Computed values

## Al5Rh3 in #65
r²SCAN results
volume: 13.9 Å³/atom

## MnTe2 in #164
r²SCAN results
volume: 27.3 Å³/atom
measured: MnTe2 (Pa-3): volume 27.89 Å³/atom (diffraction)

## CdLiN in #160
GGA-PBEsol results
volume: 14.2 Å³/atom

## Mg2Pd5GaSi2 in P4/mbm
r²SCAN results
volume: 15.6 Å³/atom

## NbBiO4 in #15
MACE-MPA-0 (machine-learned potential) results
volume: 13.6 Å³/atom
measured: NbBiO4 (P-1): volume 13.55 Å³/atom (diffraction)

## AgCrHfS4 in P2/m
r²SCAN results
volume: 20.4 Å³/atom

## Cs2RbKF4 in P2/m
r²SCAN results
volume: 23.8 Å³/atom

## scheelite-type VYO4 in #88
r²SCAN results
volume: 11.8 Å³/atom
measured: VYO4 (I41/amd): volume 13.28 Å³/atom (diffraction)

## InZnLa in #194
r²SCAN results
volume: 26.1 Å³/atom

## ZnMn2W in #123
GGA-PBEsol results
volume: 12.6 Å³/atom

## Al8Ca3Ba in #156
r²SCAN results
volume: 22.5 Å³/atom

## CuNiSrSi in #186
r²SCAN results
volume: 18.9 Å³/atom

## Ga2PdDy in #63
r²SCAN results
volume: 18.2 Å³/atom

## AlInS3 in #36
r2SCAN+D3(BJ) results
volume: 22.2 Å³/atom

## Ge4C in R3m, +3% biaxial strain in the (0001) plane
HSE12 results
volume: 19.2 Å³/atom

## AuPd3Fe2 in #65
GGA-PBEsol results
volume: 14.1 Å³/atom

## ScNaS2 in #160
GGA-PBEsol results
volume: 20.0 Å³/atom

## MgSn3 in I4/mmm
r²SCAN results
volume: 25.5 Å³/atom

## MnSbO2I in #11
r²SCAN results
remark: not the ground state
volume: 21.8 Å³/atom

## RhHfAs in #62
r²SCAN results
volume: 16.2 Å³/atom

## HgCd4S2Se3 in #8
PET-MAD-S 1.6 (machine-learned potential) results
volume: 27.6 Å³/atom

## NbIn2O3 in #14
r²SCAN results
volume: 16.6 Å³/atom

## AlB3PAs3 in #6
AM05 results
volume: 15.2 Å³/atom

## Ga2Pd4Li3 in #164
r²SCAN results
volume: 13.7 Å³/atom